r2SCAN gives Al1 As2 Cu1 Na2 (Ibam, #72) a calculated E_gap of 1.1 eV.
r2SCAN predicts that Co1 U1 (I213, #199) has a calculated E_gap of 0.0 eV.
HSE06 gives Ge4 La3 N11 Ti2 (P4bm, #100) a calculated E_gap of 3.6 eV.
HSE06 gives TlTiO(PO4) (thallium titanyl phosphate) (Pna21, #33) a calculated E_gap of 3.9 eV.
HSE06 gives Co1 Ga1 O3 (R-3, #148) a calculated E_gap of 4.1 eV.
HSE06@PBE predicts that Mg4 O9 Ta2 (P-3, #147) has a calculated E_gap of 2.4 eV.
HSE06 predicts that Ba1 O4 Sr1 (C2/m, #12) has a calculated E_gap of 4.7 eV.
HSE06+D3 predicts that Ho2 Po1 S2 (Immm, #71) (remark: 4f levels left out) has a calculated E_gap of 2.1 eV.
r2SCAN gives Lu1 Mo1 N3 (R3c, #161) a calculated E_gap of 1.6 eV.
HSEsol gives Ba1 Mo2 O6 (C2/m, #12) a calculated E_gap of 2.6 eV.
DD-r2SCANH+SOC predicts that Ca1 La1 Li1 S3 (C2/m, #12) (using the CaYLiS3 cell parameters) has a calculated E_gap of 2.6 eV.
DD-PBE0 gives Al4SiC4 (P63mc) (+0.75% biaxial strain in the (0001) plane) a calculated E_gap of 2.0 eV. In the lab, unstrained Al4SiC4 (hexagonal wurtzite-type Al4SiC4, P63mc) shows a band gap of 2.5 eV (phase modulated spectroscopic ellipsometry).